AgCl4Cu2Fr [I222, No. 23] by HSE06 => theoretical band gap 3.56 eV
AuLa2Pt [P21/m, No. 11] by r2SCAN => colour CIELAB (L*) 73, colour CIELAB (a*) 8, colour CIELAB (b*) 13, colour CIELAB (C*) 15
Li2HfN2 [P-3m1] by DD-RSH-CAM => theoretical smallest direct gap 4.144 eV
P2Te2O9 [Cc] by r2SCAN => elastic constant (C11) 160 GPa, elastic constant (C12) 52.9 GPa, elastic constant (C13) 26.2 GPa, elastic constant (C22) 110 GPa, elastic constant (C23) 32.3 GPa, elastic constant (C33) 80.4 GPa
Mg2IrGa6 [P-3m1] by r2SCAN => colour CIELAB (L*) 82, colour CIELAB (a*) -1, colour CIELAB (b*) 4, colour CIELAB (C*) 4
CdZnS2 [I-42d], electrons by r²SCAN+SOC => Seebeck coefficient at 300 K (doping 1e+18 per cm³) -273 μV/K, Seebeck coefficient at 300 K (doping 1e+19 per cm³) -107 μV/K, Seebeck coefficient at 300 K (doping 1e+20 per cm³) -28 μV/K
NiSe2 [P-3m1], sheet, 5 layers by r²SCAN+D3(BJ) => cleavage energy 0.64 J/m²
CuF2O3W [P21/m, No. 11], temp. 600 K by r2SCAN => lattice thermal conductivity (a) 2.6 W/(m K), lattice thermal conductivity (b) 1.6 W/(m K), lattice thermal conductivity (c) 2.4 W/(m K)
F9K3Li2Ru [P-3m1, No. 164] by r2SCAN => field gradient Vzz (Li) 0.178 ×10²¹ V/m², field gradient's asymmetry (Li) 0.00, quadrupole coupling size (Li) 0.172 MHz, highest NQR line (Li) 0.086 MHz, field gradient Vzz (Ru) -25.3 ×10²¹ V/m², field gradient's asymmetry (Ru) 0.00
Cs4La3PuTe8 [R-3m, No. 166] by r²SCAN+rVV10 => field gradient Vzz (La) 2.41 ×10²¹ V/m², field gradient's asymmetry (La) 0.26, quadrupole coupling size (La) 12.0 MHz, highest NQR line (La) 2.55 MHz
H6OSi2 [P212121, No. 19] by r²SCAN+rVV10 => volume 11.8 Å³ per atom; vs observed: volume 13.08 Å³/atom (diffraction)
C9H8N4O2S [P-1, No. 2] by r²SCAN+rVV10 => electrons per atom (filled shells, N 2p) 3.2, band centre from the valence band top (filled shells, N 2p) -5.26 eV, electrons per atom (filled shells, S 3p) 3.9, band centre from the valence band top (filled shells, S 3p) -3.59 eV